DFT results

Within r2SCAN, the (110) surface of Ba2MgTeO6 [Fm-3m] (ending in 2 O over Ba2MgTeO2, from the bulk band edges) is found to have a surface EA of 3.54 eV. C$_{17}$H$_{15}$BF$_{2}$N$_{2}$O$_{2}$ [#2] was studied in r2SCAN+rVV10, where its ΔH$_{f}$ equals -0.32 eV per atom. LaCu$_{2}$GaGe [#129] was studied in r2SCAN, where its Fermi-level DOS projected onto Ge 4p orbitals (per eV per Ge atom) equals 0.38. A dilute Ga solute in tetragonal YC2 [I4/mmm] was studied in r2SCAN (remark: it replaces C; with a chemical potential of 0.0 eV for the replaced atom), where its heat of solution with respect to the pure elemental solute equals 2.29 eV. Within r2SCAN+rVV10, C$_{10}$H$_{12}$N$_{2}$O [#2] is found to have an energy above hull (E$_{hull}$) of 183 meV atom⁻¹, a cohesive energy of the solid of 4.82 eV per atom and a density ρ of 1.33 g/cm^3. Within r2SCAN+rVV10, C$_{32}$H$_{30}$O$_{8}$S$_{2}$ [#2] is found to have an a-axis hole effective mass of 2.1 m0. Within HSE06, N-diniobium pentoxide (biaxial ε$_{∥}$ = -2%, (001) plane) is found to have a volume of 13.6 Å³ per atom. As measured, unstrained Nb2O5 (C2/c) has a volume of 11.91 Å³/atom (diffraction). chalcopyrite zinc silicon diarsenide [#122] was studied in a search for surface states (r2SCAN) (remark: may differ on a face or cut of like energy), where its calculated extension of empty surface states into the gap from the conduction band edge equals 0.76 eV, its calculated extent of occupied surface states into the band gap equals 0.00 eV and its calculated total extent of surface states into the band gap equals 0.76 eV. Within HSE06 + SOC, n-type carriers in ZnWN$_{2}$ [#194] is found to have a maximum S²σ/τ at 300 K of 17 ×10¹⁰ W/(m K² s), a maximum S²σ/τ at 600 K of 47 ×10¹⁰ W/(m K² s) and a maximum S²σ/τ at 900 K of 82 ×10¹⁰ W/(m K² s). Within r2SCAN+rVV10, Ca$_{2}$ZnBi$_{2}$ [#36] is found to have an electron effective mass along a of 0.12 m0, an electron effective mass along [001] of 0.73 m0 and a m$_{e}$* along b of 0.98 m0. Within HSEsol, WPd2 [Immm] (+1% biaxial strain in the (001) plane) is found to have a volume of 14.6 Å³ per atom. ZnAl$_{2}$S$_{4}$ (zinc aluminum sulfide) [#82] was studied in r2SCAN, where its rms vibrational amplitude of zinc in the c direction at 298 K equals 0.110 angstrom, its root-mean-square displacement of zinc perpendicular to the c axis at 298 K equals 0.103 angstrom, its rms vibrational amplitude of aluminum in the c direction at 298 K equals 0.090 angstrom, its root-mean-square displacement of aluminum perpendicular to the c axis at 298 K equals 0.093 angstrom, its rms vibrational amplitude of sulfur in the c direction at 298 K equals 0.095 angstrom and its root-mean-square displacement of sulfur perpendicular to the c axis at 298 K equals 0.095 angstrom. Within r2SCAN+U+rVV10, alpha-molybdenum(III) chloride [#12] is found to have a magnetic moment of 0.00 μB/atom. Within r2SCAN, Ni$_{2}$RhPdSi$_{2}$ [#99] is found to have a ΔH$_{f}$ of -0.69 eV per atom. Within r2SCAN, CsNaSnF$_{6}$ [#60] is found to have an energy above hull (E$_{hull}$) of 0.0 meV atom⁻¹, a cohesive energy of the solid of 4.12 eV per atom, a density ρ of 4.17 g/cm^3 and a formation enthalpy with spin-orbit coupling of -2.977 eV per atom. Li$_{15}$Pd$_{4}$ [#220] was studied in r2SCAN, where its intraband plasma frequency Ω$_{p}$ equals 3.1 eV, its square root of the mean-square Fermi velocity equals 0.45 ×10⁶ m/s, its spin-summed density of states at the Fermi energy equals 0.30 per eV per atom, its electron–phonon coupling constant λ equals 0.28, its transport EPC parameter equals 0.29 and its phonon energy at 50% of the integrated transport EPC strength λ$_{tr}$ equals 22 meV. Within HSE06, Ba2Sr6MnTi7O24 [Cmm2] is found to have a max. abs. magnetic moment per Mn atom (within atomic spheres) of 2.62 Bohr magnetons. Within r2SCAN, CdHgSn$_{2}$Se$_{2}$ [#51] (superlattice period 2 + 2) (remark: doubtful: the k-mesh, or the interpolation on it, may be too coarse) is found to have a density of states N(E) averaged over approximately E$_{F}$ ± 0.4 eV of 0.153 states/eV per atom. Within PBEsol, VCrIr$_{3}$Mn$_{3}$ [#187] (-1% [11-20] uniaxial strain) is found to have an a of 5.246 angstrom, a cell parameter along the c axis of 4.125 angstrom, a density ρ of 14.36 g/cm^3, an average nearest-neighbor distance of 2.529 angstrom, a distance from chromium to the closest atom in its first coordination shell of 2.515 angstrom and a maximum first-shell Cr–neighbour separation r$_{max}$ of 2.624 angstrom. O1-NiO2 [P-3m1] (-0.8% uniaxial strain along [1-100]) was studied in MGGAC (remark: doubtful), where its hole effective mass (harmonic mean over directions) equals 2.276 m0. Within r2SCAN, Ti$_{6}$Pd$_{5}$Sn [#71] is found to have a total DOS at the Fermi energy calculated with SOC of 0.85 per eV per atom. Within r2SCAN+U, MnCr$_{2}$MoO$_{8}$ [#65] is found to have a magnitude of C$_{Q}$(Cr) of 11.1 MHz, a Cr NQR frequency ν$_{NQR}$ (highest line) of 5.79 MHz, a principal component of the electric field gradient at the molybdenum site of -7.05 ×10²¹ V/m², a quadrupole asymmetry parameter for molybdenum of 0.11, a magnitude of C$_{Q}$(Mo) of 3.75 MHz and a Mo NQR frequency ν$_{NQR}$ (highest line) of 1.12 MHz. 1T-niobium(IV) selenide [#164] (P = 8 GPa) was studied in GFN1-xTB (tight binding), where its lowest zone-center optical phonon frequency (negative if imaginary) equals 134.8 cm-1. Ca$_{2}$FeCrO$_{5}$ [#62] was studied in r2SCAN+U, where its m$_{e}$* along b equals 6.4 m0, its electron effective mass along a equals 19 m0 and its electron effective mass along [001] equals 23 m0. Within r2SCAN+rVV10, Ag$_{3}$Bi$_{3}$ZrSe$_{8}$ [#166] is found to have a hole effective mass in the ab plane of 0.19 m0 and a m*$_{h}$,∥c of 0.44 m0. Within r2SCAN + SOC, n-type carriers in ZnCrO$_{4}$ (zinc chromate(VI)) [#63] is found to have a maximum S²σ/τ at 300 K of 11 ×10¹⁰ W/(m K² s), a maximum S²σ/τ at 600 K of 26 ×10¹⁰ W/(m K² s) and a maximum S²σ/τ at 900 K of 32 ×10¹⁰ W/(m K² s). SrCu$_{7}$O$_{12}$ [#204] was studied in r2SCAN, where its volume equals 9.6 Å³ per atom. Ruddlesden-Popper Ba$_{3}$Zr$_{2}$S$_{7}$ [#139] was studied in r2SCAN + SOC (remark: The undoped crystal's own electrons and holes change the coefficient by 10 μV/K or more up to 10¹⁸ per cm³ at 600 K and up to 10¹⁹ at 900 K, and the second set's often at heavier doping and lower temperature too. Those values, of which some even have their sign reversed, hang on the gap, and on giving electrons and holes the same relaxation time. r2SCAN usually makes a gap too narrow. HSE06 gives these bands a gap of 1.24 eV), where its a-axis electrical conductivity per relaxation time σ/τ of the undoped material at 600 K equals 0.0074 ×10¹⁸ per Ω m s, its a-axis electrical conductivity per relaxation time σ/τ of the undoped material at 900 K equals 0.18 ×10¹⁸ per Ω m s, its σ$_{c}$/τ (undoped, 600 K) equals 0.00077 ×10¹⁸ per Ω m s and its σ$_{c}$/τ (undoped, 900 K) equals 0.012 ×10¹⁸ per Ω m s. Within r2SCAN, Zr$_{2}$Ir$_{3}$Si$_{5}$ [#72] is found to have an ε″ (interband, 3 eV) of 17 and an ε″ (interband, 5 eV) of 12. K$_{3}$SiH$_{7}$ [#127] was studied in PBEsol (remark: doubtful), where its average electron effective mass equals 1.15 m0. AuGaSe2 [P-4m2] (on the lattice of AgGaSe2) was studied in HSE06, where its calculated band-gap energy equals 0.00 eV. Within HSE06 + SOC, YbMg2Sb2 [P-3m1] is found to have a S$_{undoped}$(600 K) with DOS scattering of 210 uV/K and a S$_{undoped}$(900 K) with DOS scattering of -131 uV/K.